Within PET-OMAD-S (machine-learned potential), Li2Ag2SeTe in P-6m2 is found to have a volume of 20 Å³ per atom.
Within r²SCAN and HSE06, Ca2InRuO6 in C2/m is found to have a highest polar longitudinal frequency of 774 cm-1.
Within r²SCAN+rVV10+SOC, In4GeSb2Te in I-42m is found to have a volume of 33 Å³ per atom.
Within r²SCAN with HSE06 band edges, a V_Ge center in GeAs2O4 in P21/c (remark: further charges may be stable) is found to have a zero phonon line (electron capture at charge -1) of 2.31 eV, a relaxation energy (electron capture at charge -1) of 1.15 eV, a mean phonon energy (electron capture at charge -1) of 63 meV, a lower bound on the Huang Rhys factor (electron capture at charge -1) of 18.3, a classical barrier to nonradiative capture (electron capture at charge -1) of 0.29 eV and an emission peak if radiative (electron capture at charge -1) of 1.16 eV.
Within r²SCAN+rVV10, LiTlHPO3 in C2 is found to have an elastic constant (C46) of -2.4 GPa.
NaAuICl in R3m was studied in optPBE-vdW, where its lowest optical phonon at the zone centre (negative if imaginary) equals 48.24 cm⁻¹.
Within DFT (r2SCAN), an isolated Mg impurity in TbAgPb in P63mc (remark: it replaces Tb; with a chemical potential of -1.61 eV for the replaced atom) is found to have a heat of solution from its element of 0.01 eV.
BaUTaO6 in P-31c was studied in r²SCAN+U, where its nearest neighbours (Ta–O) equals 2.00 Å, its nearest neighbours (U–O) equals 2.15 Å and its nearest neighbours (Ba–O) equals 2.73 Å.
YIrSb in Pnma was studied in DFT (r2SCAN), where its bulk modulus equals 136 GPa.
Within DFT (r2SCAN), Sn-119 Moessbauer spectrometry of V12Sn3Bi in Pmmm is found to have a mean isomer shift against CaSnO3 or SnO2 of 1.42 mm/s.
Measurements on Co2MnSn (Fm-3m) find a formation enthalpy of -62.5 kJ/mol (at 298 K, by direct synthesis calorimetry). Within r²SCAN+rVV10, Co2MnSn in Fm-3m is found to have a formation energy of -0.2 eV per atom.
VSbP in I4/mmm was studied in r²SCAN+rVV10, where its formation energy equals -0.4 eV per atom.
ZnO in I4cm was studied in DFT (r2SCAN), where its elastic constant (C11) equals 162 GPa, its elastic constant (C12) equals 136 GPa, its elastic constant (C13) equals 101 GPa, its elastic constant (C33) equals 187 GPa, its elastic constant (C44) equals 34.7 GPa and its elastic constant (C66) equals 73.1 GPa.
ScHf3Pd4 in Pm was studied in DFT (r2SCAN), where its states at the Fermi level equals 0.74 per eV per atom.
K3Ca2TaO6 in C2/m was studied in DFT (r2SCAN), where its energy above hull equals 0.0 meV/atom, its cohesive energy equals 5.36 eV/atom, its density equals 4.40 g/cm³ and its formation energy with spin-orbit coupling equals -2.715 eV/atom.
Sc3InC2 in P63/mmc was studied in DFT (r2SCAN), where its net magnetic moment equals 0.0 μB per atom.
SrZrSi2O7 in C2 (biaxially strained by +1% in the (001) plane) was studied in hybrid DFT (HSE06), where its calculated smallest direct gap equals 6.457 eV.
Sr2MgCu4Zn3 in P-4m2 was studied in DFT (r2SCAN), where its width of hyperbolic range equals 0.00 eV and its mean interband ε2 from 800 to 2500 nm equals 41.
Within HISS, Ba2FeTaO6 (barium iron tantalate) in Fm-3m (remark: not the ground state) is found to have a lowest optical phonon at the zone centre (negative if imaginary) of 131.0 cm⁻¹.
Within DFT (r2SCAN), La2NiAgC in P4/mmm is found to have a formation energy of -0.3 eV per atom.
Within DFT (PBEsol), the (001) surface of YNi2Zn4 in P42/mnm (10.1 Å film) is found to have a work function of 4.3 eV.
Cr3SnS8 in R-3m was studied in DFT (r2SCAN), where its states at the Fermi level equals 0.56 per eV per atom.
W9Si in P4/mbm was studied in DFT (r2SCAN), where its volume equals 16 Å³ per atom.
Within DFT (r2SCAN), sodalite-type Sr4Al6O12Se (remark: signs depend on the cell's orientation) is found to have a piezoelectric stress coefficient (e14) of 0.52 C/m².
Within G0W0 with spin-orbit coupling, Be27PoS26 in P3m1 is found to have a calculated band gap of 3.7 eV.
Cs2AgYBr6 in Fm-3m was studied in r²SCAN+rVV10, where its elastic constant (C11) equals 46.4 GPa, its elastic constant (C12) equals 18.3 GPa and its elastic constant (C44) equals 9.3 GPa.
Within rSCAN, RuRh2Al4 in Cmmm (remark: doubtful: it includes the strain energy of another functional's geometry) is found to have a formation energy of -0.9 eV per atom.
Within r²SCAN+rVV10, LaAc2ThP4 in P2/m is found to have a states at Fermi level with spin-orbit coupling of 0.24 per eV per atom.
Experiment gives TiZrO4 (Pbcn) a refractive index of 2.2 (film, at 500 nm). Within DFT (PBEsol), TiZrO4 in C2/m (-3% strain applied along the [001] axis) is found to have an onset of strong absorption (10 per μm) of 3.432 eV, a reflectance at 589 nm of 18.12 %, a refractive index at 589 nm of 2.483, an extinction coefficient at 589 nm of 0.000, a refractive index at 193 nm of 2.114 and an extinction coefficient at 193 nm of 1.090.
Within r²SCAN+rVV10, Ni2PdTe3 in P21/m is found to have a states at Fermi level with spin-orbit coupling of 0.64 per eV per atom.
Within r²SCAN+rVV10 shifted to the HSE06 gap, In2TaBr8 in P-1 is found to have an onset of direct absorption at 10 per μm of 1.23 eV and an efficiency of an ideal solar cell 0.5 μm thick by direct absorption of 27.6 %.
Within DFT (r2SCAN), Er(SeO3)F in P21/c is found to have a field gradient Vzz (Se) of -36.4 ×10²¹ V/m², a field gradient's asymmetry (Se) of 0.20, a field gradient Vzz (F) of 3.58 ×10²¹ V/m² and a field gradient's asymmetry (F) of 0.58.